DFT results

formula  symmetry  measured  functional  volume [Å³ per atom]
HfAs2  Pnma  -  r2SCAN  19
Nd3Ga3Ge2O10S3  P-62c  -  revPBE  16
hexagonal BaOSeZn  P63mc, No. 186  -  r2SCAN  23
AlB2Mn2 MAB phase  -  volume 9.35 Å³/atom (diffraction)  PBEsol  9